First-principles data

- Li₂CoOS (Imm2): r²SCAN volume 12 Å³ per atom
- LiN₃ (R-3m): r²SCAN net magnetic moment 0.0 μB per atom
- Sc₂GaN₃ (I4/mmm): GGA-PBEsol hole mass (harmonic mean over directions) 0.342 m_e, shear modulus (Hill average) 145.7 GPa, Young's modulus (Hill average) 355.2 GPa, elastic constant C11 421.6 GPa, elastic constant C12 69.43 GPa
- K₂TiO₃ (Cmc2₁): r²SCAN formation energy -2.6 eV per atom [expt.: K2TiO3 (Cmcm): formation enthalpy -1610 kJ/mol]
- BiSI (Pmmn): r2SCAN+rVV10 volume 35 Å³ per atom [expt.: BiSI (Pnma): volume 29.62 Å³/atom (diffraction)]
- Ti₂CuGa (P4/mmm), using the Ti₂CuAl cell parameters: GGA-PBE density of states within about 0.2 eV of the Fermi level 0.954 states/eV per atom
- Cs₂AgGaF₆ (R-3m): r2SCAN+rVV10 volume 18 Å³ per atom
- GaSb, doped with 10^20.1 cm⁻³ Zn, grown at 700 °C with anion share 0.8 and 10^−1 bar of hydrogen, annealed at 400 °C: VASP (PBEsol) (remark: in holes, at the solubility limit) log10 of the doping limit per cm³ 20.76
- MoAu₂ (Immm): r²SCAN bulk modulus 155 GPa
- HfTe₃ (P2₁/m), wavelength: 633, thickness: 10: r²SCAN chroma C* 8, share of sunlight that a flat surface absorbs 58 %, share of daylight that a film 10 nm thick passes 51 %, width of the hyperbolic range of photon energy 0.38 eV
- GdOs₂ (P6₃/mmc): r²SCAN formation energy -0.2 eV per atom
- MnU2O2Se3 (I4/mmm): r²SCAN volume 19 Å³ per atom
- NaOH (Imm2): r²SCAN calculated band gap 4.5 eV
- TaMo₃ (P4/mmm): revPBE mean Fermi velocity 6.798 10⁵ m/s
- GeBr4 (I-43m): rev-vdW-DF2 formation energy -0.5 eV per atom
- RbZrCl₅ (C2/m), compare: mixture: PBE against the same mixture energy in PBE above the mixture of its competing phases 47 meV per atom
- BiSbO3 (Pna21): r²SCAN density 7.09 g/cm³, cohesive energy 4.03 eV/atom
- WSiN2 (P3m1): PET-OMAD-S (machine-learned potential) lowest optical phonon at the zone centre (negative if imaginary) 152.4 cm⁻¹
- TlBi₂CuSe₄ (R3m): HSE calculated least direct gap 0.67 eV
- CsLi₂P (Pmmn): r²SCAN calculated least direct gap 1.32 eV
- YAl₂Ge₂ (P-3m1): r²SCAN net magnetic moment 0.0 μB per atom
- PbBi₆O₄(PO₄)₄ (P-1): G₀W₀@r2SCAN (with r2SCAN's spin-orbit coupling added) calculated least direct gap by G0W0 with spin-orbit coupling 4.95 eV, calculated excess of the least direct gap over the band gap by G0W0 with spin-orbit coupling 0.11 eV
- hexagonal LiO (P6₃/mmc): revPBE+D3 mean electron effective mass 0.94 electron masses
- Mo (Im-3m): r²SCAN volume 16 Å³ per atom [expt.: volume 15.58 Å³/atom (diffraction)]